The (021) surface of Y2Mg (Cmcm) (ending in Mg over Y) was studied in r2SCAN, where its outer atoms move out from slab middle (Mg) equals -0.02 Å.
monoclinic AuTi4Si4 (C2/m) was studied in r2SCAN, where its electrons per atom (filled shells, Ti 3d) equals 3.1, its band centre from the Fermi level (filled shells, Ti 3d) equals -1.79 eV, its electrons per atom (filled shells, Au 5d) equals 9.5, its band centre from the Fermi level (filled shells, Au 5d) equals -6.25 eV, its electrons per atom (filled shells, Si 3p) equals 3.1 and its band centre from the Fermi level (filled shells, Si 3p) equals -4.02 eV.
Within r2SCAN, tetragonal Fe2YGe2 (I4/mmm) (+2.25% equibiaxial strain in (001)) (remark: doubtful: it relaxed to a cell whose proportions differ from the given one's by over 8%) is found to have a volume of 17.2 Å³/atom.
Within r2SCAN, trigonal Pd2MgLi2 (P-3m1) is found to have a net magnetic moment of 0.00 μB/atom.
Within r2SCAN, orthorhombic Al2InIr2NiTi3 (Amm2) is found to have a formation energy of -0.76 eV/atom.
NaGaSi2O6 (C2/c) was studied in r2SCAN, where its volume equals 10.4 Å³/atom. In experiments on it, the volume is 10.43 Å³/atom (295 K, diffraction).
tetragonal IrB (P4/nmm) was studied in r2SCAN, where its elastic constant (C11) equals 511 GPa, its elastic constant (C12) equals 115 GPa, its elastic constant (C13) equals 183 GPa, its elastic constant (C33) equals 608 GPa, its elastic constant (C44) equals 151 GPa and its elastic constant (C66) equals 111 GPa.
cubic Ag5Th (F-43m) was studied in r2SCAN, where its volume equals 20.0 Å³/atom.